Calculated properties

When Ba2SrO3 (barium strontium oxide) (#70) is calculated with r2SCAN, the stiffness coefficient c44 is 38.6 GPa, the stiffness coefficient c55 is 47.1 GPa and the stiffness coefficient c66 is 40.1 GPa. When Y8Sn3Te4S (#166) is calculated with r2SCAN+rVV10, the NN Y–S separation is 2.94 Å, the NN Y–Sn separation is 2.99 Å and the NN Y–Te separation is 3.11 Å. When manganese tetraboride (MnB4) (#58) is calculated with r2SCAN, the shear elastic modulus is 263 GPa, the Young's modulus (Y) is 602 GPa, the ν is 0.14, the mass density is 4.53 g/cm^3, the hydrostatic bulk modulus is 273 GPa and the universal elastic anisotropy index is 0.24. Experimentally, MnB4 (monoclinic) has a density of 4.45 g/cm³ (theoretical density from lattice). Experimentally, MnB4 (monoclinic, Peierls-distorted, P21/c) has a bulk modulus of 254 GPa (synchrotron powder X-ray diffraction in diamond anvil cell). When Sr4Ca9Cd4O17 (strontium calcium cadmium oxide) (#123) is calculated with r2SCAN, the net spin moment is 0.00 μB per atom. We ran r2SCAN on a (210) slab of osmium monosilicide (OsSi) (#221) and found that its work function Φ is 4.85 eV. When the Ca-Au-In compound Ca4Au3In (#25) is calculated with r2SCAN, the Drude plasma energy ħΩ_p is 3.77 eV, the Fermi-surface rms average of v_F is 4.99 ×10⁵ m/s, the ρλ is 19.1 ×10⁻¹⁶ Ω m², the min. plasma freq. is 2.78 eV, the maximum plasma frequency is 4.53 eV and the ρλ along the most favorable axis is 14.4 ×10⁻¹⁶ Ω m². When Zr3TiTe20 (zirconium titanium telluride) (#38) is calculated with r2SCAN+rVV10, the formation energy per atom is -0.53 eV per atom. We ran r2SCAN with independent particles and HSE06's gap on hexagonal YGaO3 (#185) and found that its constringence is 43.6, its polarization anisotropy of the absorption onset is 0.14 eV, its IPA optical dielectric constant is 3.63, its maximum theoretical power conversion efficiency (PCE) of a solar absorber layer 500 nm thick is 0.0 % and its linear absorption coefficient at a wavelength of 589 nm is 0.00 per μm.